At the PET-OMAD-S (machine-learned potential) level, AgPt₆Mg in No. 225 shows a Voigt–Reuss–Hill shear modulus of 77.31 GPa, a Hill-averaged Young's modulus of 208.1 GPa, an elastic modulus C11 of 289.4 GPa, an elastic modulus C12 of 192.7 GPa, an elastic modulus C44 of 105.9 GPa and a Poisson's ratio (Hill) of 0.346. At the PET-OMAD-S (machine-learned potential) level, ScTe in No. 187 shows a Voigt–Reuss–Hill shear modulus of 48.23 GPa, a Hill-averaged Young's modulus of 117.4 GPa, an elastic modulus C11 of 113.8 GPa, an elastic modulus C12 of 29.08 GPa, an elastic modulus C13 of 47.10 GPa and an elastic modulus C33 of 163.2 GPa. At the PBEsol level, ilmenite SnMgO₃ shows a Voigt–Reuss–Hill shear modulus of 78.68 GPa, a Hill-averaged Young's modulus of 201.4 GPa, an elastic modulus C11 of 288.9 GPa, an elastic modulus C12 of 124.2 GPa, an elastic modulus C13 of 83.64 GPa and an elastic modulus C33 of 228.9 GPa. At the PBEsol level, NbAlO₄ in No. 216 shows a Voigt–Reuss–Hill shear modulus of 20.38 GPa, a Hill-averaged Young's modulus of 57.12 GPa, an elastic modulus C11 of 113.6 GPa, an elastic modulus C12 of 87.54 GPa and an elastic modulus C44 of 27.54 GPa. According to PET-OMat-S (machine-learned potential), Nb5Cr4Fe in P4/mmm has a Voigt–Reuss–Hill shear modulus of 49.82 GPa, a Hill-averaged Young's modulus of 137.6 GPa, an elastic modulus C11 of 310.6 GPa, an elastic modulus C12 of 133.8 GPa, an elastic modulus C13 of 129.4 GPa and an elastic modulus C33 of 322.4 GPa. At the SevenNet-l3i5 (machine-learned potential) level, TaZrMn4 in F-43m shows a Voigt–Reuss–Hill shear modulus of 32.69 GPa, a Hill-averaged Young's modulus of 92.49 GPa, an elastic modulus C11 of 211.9 GPa, an elastic modulus C12 of 164.4 GPa, an elastic modulus C44 of 40.52 GPa and a Poisson's ratio (Hill) of 0.414. At the PET-OMat-S (machine-learned potential) level, Ti₃ScSi₂ in No. 42 shows a Voigt–Reuss–Hill shear modulus of 74.45 GPa, a Hill-averaged Young's modulus of 184.3 GPa, a Poisson's ratio (Hill) of 0.238, a longitudinal sound velocity vl (polycrystalline) of 7.279 km/s, a speed of sound (shear waves, polycrystal) of 4.269 km/s and a ΘD (elastic) of 552.6 K. At the SevenNet-l3i5 (machine-learned potential) level, GeCO₄ in No. 82 shows a Voigt–Reuss–Hill shear modulus of 37.14 GPa, a Hill-averaged Young's modulus of 91.01 GPa, an elastic modulus C11 of 112.6 GPa, an elastic modulus C12 of -1.96 GPa, an elastic modulus C13 of 47.24 GPa and an elastic modulus C33 of 95.73 GPa. According to PET-OMat-S (machine-learned potential), Ni₄Pt₃Fe in No. 71 has a Voigt–Reuss–Hill shear modulus of 94.82 GPa, a Hill-averaged Young's modulus of 247.8 GPa, a Poisson's ratio (Hill) of 0.306, a longitudinal sound velocity vl (polycrystalline) of 4.865 km/s, a speed of sound (shear waves, polycrystal) of 2.570 km/s and a ΘD (elastic) of 367.0 K. According to PET-MAD-S 1.6 (machine-learned potential), GaCsPH in No. 156 has a Voigt–Reuss–Hill shear modulus of 22.55 GPa, a Hill-averaged Young's modulus of 56.74 GPa, an elastic modulus C11 of 83.79 GPa, an elastic modulus C12 of 19.16 GPa, an elastic modulus C13 of 28.09 GPa and an elastic modulus C33 of 44.80 GPa. According to PET-MAD-S 1.6 (machine-learned potential), Al₂MoTi₃ in No. 123 has a Voigt–Reuss–Hill shear modulus of 59.19 GPa, a Hill-averaged Young's modulus of 152.6 GPa, an elastic modulus C11 of 181.0 GPa, an elastic modulus C12 of 99.00 GPa, an elastic modulus C13 of 88.64 GPa and an elastic modulus C33 of 169.6 GPa. According to MACE-MPA-0 (machine-learned potential), Cu₃CrTe₄ in No. 215 has a Voigt–Reuss–Hill shear modulus of 14.05 GPa, a Hill-averaged Young's modulus of 35.35 GPa, an elastic modulus C11 of 40.26 GPa, an elastic modulus C12 of 16.36 GPa, an elastic modulus C44 of 15.66 GPa and a highest zone-center phonon frequency of the computed cell of 257.9 1/cm. According to PBEsol, GeS2 in I-42d has a Voigt–Reuss–Hill shear modulus of 14.24 GPa, a Hill-averaged Young's modulus of 35.04 GPa, an elastic modulus C11 of 41.65 GPa, an elastic modulus C12 of -1.36 GPa, an elastic modulus C13 of 23.40 GPa and an elastic modulus C33 of 41.22 GPa. Experimentally, GeS2 (amorphous) has a shear modulus of 6.06 GPa (glass, listed for glass transition range) and a Young's modulus of 20 GPa. According to PET-MAD-S 1.6 (machine-learned potential), ordered Nb₀.₂₅Ta₀.₇₅ in No. 131 has a Voigt–Reuss–Hill shear modulus of 70.88 GPa, a Hill-averaged Young's modulus of 184.5 GPa, an elastic modulus C11 of 261.4 GPa, an elastic modulus C12 of 77.40 GPa, an elastic modulus C13 of 110.0 GPa and an elastic modulus C33 of 284.2 GPa. According to SevenNet-l3i5 (machine-learned potential), YLaSr₂O₈ in No. 8 has a Voigt–Reuss–Hill shear modulus of 25.44 GPa, a Hill-averaged Young's modulus of 67.12 GPa, a highest zone-center phonon frequency of the computed cell of 1017 1/cm, an enthalpy of mixing ΔH_mix from the C2/m end members SrLaO₄ and SrYO₄ of 2.520 meV/atom, a Poisson's ratio (Hill) of 0.319 and a longitudinal sound velocity vl (polycrystalline) of 4.570 km/s. According to PET-OMAD-S (machine-learned potential), TaLuGe₄ in No. 38 has a Voigt–Reuss–Hill shear modulus of 57.66 GPa, a Hill-averaged Young's modulus of 146.2 GPa, a Poisson's ratio (Hill) of 0.268, a longitudinal sound velocity vl (polycrystalline) of 4.236 km/s, a speed of sound (shear waves, polycrystal) of 2.385 km/s and a ΘD (elastic) of 303.4 K. According to PET-OMAD-S (machine-learned potential), hexagonal close-packed Ba (relaxed from Cmcm) has a Voigt–Reuss–Hill shear modulus of 4.36 GPa, a Hill-averaged Young's modulus of 10.72 GPa, a ΔE vs. BCC of -0.65 meV/atom, a Poisson's ratio (Hill) of 0.230, a longitudinal sound velocity vl (polycrystalline) of 1.783 km/s and a speed of sound (shear waves, polycrystal) of 1.056 km/s. In the lab, Ba (A2, Im-3m) shows a shear modulus of 4.86 GPa (298 K). In the lab, Ba (Im-3m) shows a transverse speed of sound of 1.28 km/s. In the lab, Ba (bcc, Im-3m) shows a Young's modulus of 12.4 GPa, a Poisson's ratio of 0.28 and a longitudinal speed of sound of 2080 m/s (293 K). According to PBEsol, ZrV2TaN4 in P2/m has a Voigt–Reuss–Hill shear modulus of 156.1 GPa, a Hill-averaged Young's modulus of 396.6 GPa, a Poisson's ratio (Hill) of 0.270, a longitudinal sound velocity vl (polycrystalline) of 7.388 km/s, a speed of sound (shear waves, polycrystal) of 4.145 km/s and a ΘD (elastic) of 641.2 K. At the PBEsol level, GaSrCsCl₆ in No. 149 shows a Voigt–Reuss–Hill shear modulus of 4.73 GPa, a Hill-averaged Young's modulus of 12.77 GPa, an elastic modulus C11 of 26.58 GPa, an elastic modulus C12 of 17.48 GPa and an elastic modulus C13 of 9.67 GPa. According to PET-OMat-S (machine-learned potential), Al₂ZnPtSr in No. 107 has a Voigt–Reuss–Hill shear modulus of 26.14 GPa, a Hill-averaged Young's modulus of 69.16 GPa, an elastic modulus C11 of 88.54 GPa, an elastic modulus C12 of 46.87 GPa, an elastic modulus C13 of 55.05 GPa and an elastic modulus C33 of 97.74 GPa. At the MACE-MPA-0+D3(BJ) (machine-learned potential) level, Zn₄HgCdTe₆ in No. 156 shows a Voigt–Reuss–Hill shear modulus of 16.37 GPa, a Hill-averaged Young's modulus of 44.12 GPa, an elastic modulus C11 of 71.10 GPa, an elastic modulus C12 of 40.76 GPa, an elastic modulus C13 of 29.81 GPa and an elastic modulus C33 of 90.51 GPa. At the SevenNet-0+D3(BJ) (machine-learned potential) level, Sc₂CF₂ in No. 166 shows a Voigt–Reuss–Hill shear modulus of 50.89 GPa, a Hill-averaged Young's modulus of 130.8 GPa, an elastic modulus C11 of 211.9 GPa, an elastic modulus C12 of 88.80 GPa, an elastic modulus C13 of 58.22 GPa and an elastic modulus C33 of 125.0 GPa. At the PET-OMAD-S (machine-learned potential) level, AuBa₂Se in No. 63 shows a Voigt–Reuss–Hill shear modulus of 13.93 GPa, a Hill-averaged Young's modulus of 36.29 GPa, a Poisson's ratio (Hill) of 0.303, a longitudinal sound velocity vl (polycrystalline) of 2.718 km/s, a speed of sound (shear waves, polycrystal) of 1.445 km/s and a ΘD (elastic) of 148.0 K. According to SevenNet-0 (machine-learned potential), PbAgY in No. 194 (remark: doubtful: it relaxed to a cell whose proportions differ from the given one's by over 8%) has a Voigt–Reuss–Hill shear modulus of 19.37 GPa, a Hill-averaged Young's modulus of 53.00 GPa, an elastic modulus C11 of 106.8 GPa, an elastic modulus C12 of 71.42 GPa, an elastic modulus C13 of 49.69 GPa and an elastic modulus C33 of 72.23 GPa. According to rigid-ion Morse (force field), ZrMnO₃ in No. 161 has a Voigt–Reuss–Hill shear modulus of 93.06 GPa, a Hill-averaged Young's modulus of 237.5 GPa, a Poisson's ratio (Hill) of 0.276, a longitudinal sound velocity vl (polycrystalline) of 7.591 km/s, a speed of sound (shear waves, polycrystal) of 4.223 km/s and a ΘD (elastic) of 605.6 K. At the PET-MAD-S 1.6 (machine-learned potential) level, Ga₃Ru₂Y in No. 191 shows a Voigt–Reuss–Hill shear modulus of 63.35 GPa, a Hill-averaged Young's modulus of 164.9 GPa, an elastic modulus C11 of 187.9 GPa, an elastic modulus C12 of 98.43 GPa, an elastic modulus C13 of 102.2 GPa and an elastic modulus C33 of 291.3 GPa. According to PBEsol, ordered Mg₀.₈Hg₀.₂O in No. 87 has a Voigt–Reuss–Hill shear modulus of 81.47 GPa, a Hill-averaged Young's modulus of 207.1 GPa, an elastic modulus C11 of 233.7 GPa, an elastic modulus C12 of 96.30 GPa and an elastic modulus C13 of 112.5 GPa. According to LDA+U, K2ZrTeO6 in Fm-3m has a Voigt–Reuss–Hill shear modulus of 115.2 GPa, a Hill-averaged Young's modulus of 283.9 GPa, an elastic modulus C11 of 395.8 GPa, an elastic modulus C12 of 67.55 GPa and an elastic modulus C44 of 90.58 GPa. According to SevenNet-l3i5 (machine-learned potential), Cu2AuIn4 in C2/m has a Voigt–Reuss–Hill shear modulus of 12.76 GPa, a Hill-averaged Young's modulus of 35.77 GPa, a Poisson's ratio (Hill) of 0.402, a longitudinal sound velocity vl (polycrystalline) of 3.006 km/s, a speed of sound (shear waves, polycrystal) of 1.216 km/s and a ΘD (elastic) of 147.3 K. According to PET-OMat-S (machine-learned potential), Ni₄PtMn in No. 65 has a Voigt–Reuss–Hill shear modulus of 88.27 GPa, a Hill-averaged Young's modulus of 224.5 GPa, a Poisson's ratio (Hill) of 0.272, a longitudinal sound velocity vl (polycrystalline) of 5.025 km/s, a speed of sound (shear waves, polycrystal) of 2.814 km/s and a ΘD (elastic) of 406.9 K. At the MACE-MPA-0 (machine-learned potential) level, Zr2Ti2IrCu in P4/mmm (1 + 1 superlattice) shows a Voigt–Reuss–Hill shear modulus of 47.32 GPa, a Hill-averaged Young's modulus of 127.7 GPa, an elastic modulus C11 of 187.2 GPa, an elastic modulus C12 of 105.0 GPa, an elastic modulus C13 of 124.9 GPa and an elastic modulus C33 of 192.3 GPa. According to MACE-MPA-0 (machine-learned potential), CoAuS₂ in No. 15 has a Voigt–Reuss–Hill shear modulus of 31.90 GPa, a Hill-averaged Young's modulus of 85.56 GPa, a Poisson's ratio (Hill) of 0.341, a longitudinal sound velocity vl (polycrystalline) of 4.111 km/s, a speed of sound (shear waves, polycrystal) of 2.020 km/s and a ΘD (elastic) of 262.7 K.